{"formula": "LaCuTeS", "sg": "P21/c", "case": "holes", "xc": "r2SCAN with spin–orbit coupling", "remark": "The undoped crystal's own electrons and holes change the coefficient by 10 μV/K or more up to 10¹⁸ per cm³ at 600 K and up to 10¹⁹ at 900 K, and the second set's often at heavier doping and lower temperature too. Those values hang on the gap, and on giving electrons and holes the same relaxation time. r2SCAN usually makes a gap too narrow. HSE06 gives these bands a gap of 0.87 eV", "Seebeck coefficient at 600 K (doping 1e+18 per cm³) [μV/K]": 462, "Seebeck coefficient at 600 K (doping 1e+19 per cm³) [μV/K]": 320, "Seebeck coefficient at 600 K (doping 1e+20 per cm³) [μV/K]": 165, "Seebeck coefficient at 600 K (doping 1e+21 per cm³) [μV/K]": 64}
{"formula": "La2Pt5B", "sg": "I4mm", "xc": "r²SCAN", "field gradient Vzz (La) [×10²¹ V/m²]": 19.1, "field gradient's asymmetry (La)": 0.25, "quadrupole coupling size (La) [MHz]": 95.1, "highest NQR line (La) [MHz]": 20.2, "field gradient's asymmetry (B)": 0.00}
{"formula": "monolayer arsenene on Hf(0001)", "xc": "r2SCAN+rVV10 with HSE06 band edges", "remark": "the sheet didn't stay whole; this method failed a lab check: a barrier's change between two contacts, against spectra", "electron barrier [eV]": 1.181, "hole barrier [eV]": 0.924}
{"formula": "Mn2As", "sg": "P4/nmm", "case": "uniaxial strain ε = +1% along [100]", "observed": "unstrained Mn2As (tetragonal Cu2Sb-type, P4/nmm): a = 3.78, c = 6.28 Å", "xc": "r²SCAN", "lattice constant c [Å]": 6.509, "density [g/cm³]": 6.519, "mean distance to the nearest neighbour [Å]": 2.577, "shortest distance from Mn to its first shell of neighbours [Å]": 2.564, "longest distance from Mn to its first shell of neighbours [Å]": 3.470}
{"formula": "V5AgC2", "sg": "Immm", "xc": "BEEF-vdW", "formation energy [eV per atom]": -0.19}
{"formula": "InTa3(PO4)6", "sg": "Pc", "xc": "r²SCAN", "electron density of states mass [m_e]": 6.7, "effective density of conduction states at 300 K [per cm³]": 4.4e+20, "distance to the next conduction band [eV]": 0.00, "hole mass [m_e]": 19, "hole density of states mass [m_e]": 11, "effective density of valence states at 300 K [per cm³]": 9.7e+20}
{"formula": "Sr2Zn3GaSn4", "sg": "P-4m2", "xc": "r²SCAN", "interband ε2 (0.5 eV)": 34, "interband ε2 (0.75 eV)": 14, "interband ε2 (1 eV)": 16, "interband ε2 (1.25 eV)": 15, "interband ε2 (1.5 eV)": 17, "interband ε2 (2 eV)": 25}
{"formula": "K2CuTaSe4", "sg": "Fddd", "xc": "ensemble Monte Carlo (on r2SCAN's valleys corrected by HSE06)", "maximum drift velocity of electrons [10⁷ cm/s]": 0.27, "field at which electrons reach 90% of their maximum velocity [kV/cm]": 490, "electron mobility along the field by Monte Carlo [cm²/(V s)]": 7, "mean energy of electrons at 100 kV/cm [eV]": 0.047, "mean velocity of electrons over their first 50 nm at 100 kV/cm [10⁷ cm/s]": 0.07, "drift velocity of electrons at 100 kV/cm [10⁷ cm/s]": 0.07}
{"formula": "ZnSe(110) on top of ZnGa2O4(100), fit 3", "xc": "r2SCAN+rVV10 with HSE06 band edges", "valence offset (film less substrate) [eV]": 1.40, "conduction offset (film less substrate) [eV]": -0.675}
{"formula": "Na2Ag2Br5", "sg": "Ima2", "xc": "r2SCAN+rVV10", "field gradient Vzz (Na) [×10²¹ V/m²]": 0.76, "field gradient's asymmetry (Na)": 0.24, "quadrupole coupling size (Na) [MHz]": 1.91, "highest NQR line (Na) [MHz]": 0.962}
{"formula": "K2LiUSe4", "sg": "P2/m", "xc": "r2SCAN+rVV10", "mean Bader charge (K) [e]": 0.79, "mean Bader charge (Li) [e]": 0.91, "mean Bader charge (U) [e]": 2.02, "mean Bader charge (Se) [e]": -1.13}
{"formula": "ScSi2", "sg": "I41/amd", "xc": "r²SCAN", "density [g/cm³]": 3.243, "mean distance to the nearest neighbour [Å]": 2.503, "lattice constant a [Å]": 3.715, "lattice constant c [Å]": 15.01, "mean distance from the Sc site to its 12 nearest neighbours [Å]": 2.978}
{"formula": "BaPdAuGaSn", "sg": "P4/nmm", "xc": "r²SCAN", "mean Bader basin volume (Ba) [Å³]": 26.2, "mean Bader basin volume (Pd) [Å³]": 23.1, "mean Bader basin volume (Au) [Å³]": 28.5, "mean Bader basin volume (Ga) [Å³]": 17.7, "mean Bader basin volume (Sn) [Å³]": 24.0}
{"formula": "TlIn3F10", "sg": "Pmma", "xc": "HSE06", "calculated band gap [eV]": 5.00}
{"formula": "C8H8Cu2N8", "sg": "P21/c", "case": "(011) surface, ending in N over N2H", "xc": "r2SCAN+rVV10", "filled surface states above valence top [eV]": 0.29, "tensile surface stress averaged over directions [N/m]": -0.2}
{"formula": "CrSn3Se6 (10-11)", "sg": "R3", "case": "outermost layer a half-occupied layer of Se, subsurface Sn", "xc": "r2SCAN+rVV10", "mean surface energy [J/m²]": 0.45, "mean tensile surface stress averaged over directions [N/m]": 0.6}
{"formula": "Ca3Li4In2", "sg": "C2/m", "xc": "r²SCAN", "density of states within about 0.2 eV of the Fermi level [states/eV per atom]": 0.473}
{"formula": "Mg2Cu3Ge", "sg": "R-3m", "xc": "r²SCAN", "formation energy [eV per atom]": -0.18}
{"formula": "Ba3Ga3NbSi2O14", "sg": "P321", "case": "neutral gallium vacancy, in the gallium-rich limit", "xc": "r²SCAN", "formation energy [eV]": 8.55}
{"formula": "ordered ZrAs0.75P0.25", "sg": "P-3m1", "xc": "r²SCAN", "formation energy [eV per atom]": -1.42}
{"formula": "Ti3TaC2As2", "sg": "P3m1", "xc": "r²SCAN", "reflectance (450 nm) [%]": 46, "reflectance (550 nm) [%]": 46, "reflectance (633 nm) [%]": 47, "reflectance (650 nm) [%]": 48}
{"formula": "Ti2Se3", "sg": "R-3", "xc": "HSE06", "calculated least direct gap [eV]": 0.98}
{"formula": "N2O4", "sg": "P21/c", "observed": "N2O4 (ionic nitrosonium nitrate): bulk modulus 45 GPa (zero-pressure value from equation of state)", "xc": "r2SCAN+rVV10", "bulk modulus [GPa]": 13}
{"formula": "amorphous GeO2", "case": "yttrium substituting for germanium, avg. over sites", "xc": "HSE06", "remark": "this method failed its lab check; a learned potential made the glass", "transition level above valence band (0/-1) [eV]": 2.08, "transition level below conduction band (0/-1) [eV]": 3.14}
{"formula": "SrMg2Ag9", "sg": "R-3m", "xc": "r²SCAN", "field gradient Vzz (Sr) [×10²¹ V/m²]": 2.96, "field gradient's asymmetry (Sr)": 0.00, "quadrupole coupling size (Sr) [MHz]": 21.8, "highest NQR line (Sr) [MHz]": 3.63, "field gradient Vzz (Mg) [×10²¹ V/m²]": -0.07, "field gradient's asymmetry (Mg)": 0.00}
{"formula": "Zr8Co3Pd", "sg": "C222", "xc": "r²SCAN", "magnetic moment [μB per atom]": 0.00}
{"formula": "HoPt3", "sg": "Pm-3m", "observed": "a = 4.064 Å (diffraction)", "xc": "vdW-DF-cx", "lattice constant a [Å]": 4.057}
{"formula": "SrCF", "sg": "C2/m", "case": "biaxial ε∥ = -1.5%, (001) plane", "xc": "WC", "energy relative to the unstrained cell [meV/atom]": 2.616, "mean in-plane stress, positive in tension [GPa]": -1.658}
{"formula": "RbAgCeBr5", "sg": "C2/c", "xc": "r2SCAN+U", "mean Bader charge (Rb) [e]": 0.88, "mean Bader charge (Ag) [e]": 0.51, "mean Bader charge (Ce) [e]": 2.00, "mean Bader charge (Br) [e]": -0.68}
{"formula": "BP", "sg": "P63/mmc", "xc": "HLE17", "hole mass (harmonic mean over directions) [m_e]": 0.526}
{"formula": "Cs4OIBr", "sg": "P21/m", "xc": "r2SCAN+rVV10", "mean Bader basin volume (Cs) [Å³]": 41.7, "mean Bader basin volume (O) [Å³]": 21.3, "mean Bader basin volume (I) [Å³]": 63.5, "mean Bader basin volume (Br) [Å³]": 45.7}
{"formula": "MoTeS", "sg": "R3m", "case": "for T = 600 K", "xc": "r2SCAN+rVV10", "lattice thermal conductivity [W/(m K)]": 14, "isotopically pure lattice thermal conductivity [W/(m K)]": 15, "lattice thermal conductivity in 100 nm grains [W/(m K)]": 8.8, "lattice thermal diffusivity [mm²/s]": 7.6, "isochoric heat capacity [MJ/(m³ K)]": 1.88, "heat capacity weighted anharmonic linewidth percent of frequency": 0.69}